DFT results

Measurements on LaTiO3 (Pnma) find an ordered moment of 0.46 μB (orthorhombically distorted perovskite, for Ti, neutron scattering). Measurements on LaTiO3 (phase not stated) find a saturation moment per atom of 0.0014 μB (polycrystal, 4.2 K, weak ferromagnet, approximate value).
Q: What does DFT-r2SCAN give for orthorhombic LaTiO3 [Pnma]?
A: The maximum local magnetic moment is 0.55 Bohr magnetons, the magnetization is 0.00 T, the magnitude of the spin polarization at the Fermi level is 0.00 % and the ferromagnetic stabilization energy relative to the lowest competing magnetic order is -14 meV per magnetic atom.

Task: estimate the r²SCAN+rVV10 result for orthorhombic K5Pb3As3 [Pnma].
Answer: energy separation ΔE to the next valence band 0.03 eV

Task: estimate the r²SCAN+rVV10 result for a-Al0.55Hf0.35Si0.1O1.72 (remark: a learned potential made the glass).
Answer: specific heat capacity in the harmonic approximation at 100 K 0.146 J/(g K), specific heat capacity in the harmonic approximation at 150 K 0.238 J/(g K), specific heat capacity in the harmonic approximation at 200 K 0.317 J/(g K), specific heat capacity in the harmonic approximation at 250 K 0.380 J/(g K), specific heat capacity in the harmonic approximation at 300 K 0.429 J/(g K) and specific heat capacity in the harmonic approximation at 400 K 0.495 J/(g K)

Q: What does DFT-r2SCAN give for monoclinic V6Al2Sn [C2/m]?
A: The formation energy per atom is -0.13 eV/atom.

Q: What does r²SCAN+rVV10 give for monoclinic C9H11MnN9O2 [C2/c]?
A: The electron effective mass at 5° from the c axis is 8.2 m0, the electron effective mass along the b axis is 25 m0 and the electron effective mass m* along a direction tilted 5° from the reciprocal axis a* is 42 m0.

Task: estimate the DFT-r2SCAN result for monoclinic Sr5Ir2Ga5 [C2/m].
Answer: spectral reflectance R(λ) at 450 nm 47 %, spectral reflectance R(λ) at 550 nm 50 %, spectral reflectance R(λ) at 633 nm 52 % and spectral reflectance R(λ) at 650 nm 55 %

Q: What does DFT-r2SCAN give for GaAlTe2 [P-6m2] (remark: signs depend on the cell's orientation)?
A: The second-harmonic generation coefficient d22 is -41.2 pm/V.

Q: What does r²SCAN, against HSE06's band edges give for germanium replacing bismuth (Ge_Bi) in Aurivillius-phase strontium bismuth tantalum oxide [Cmc2_1]?
A: The donor energy level below the bottom of the conduction band is 1.22 eV, the acceptor ionization energy is 2.53 eV and the deepest defect transition level, from the nearer of the VBM and CBM is 1.22 eV.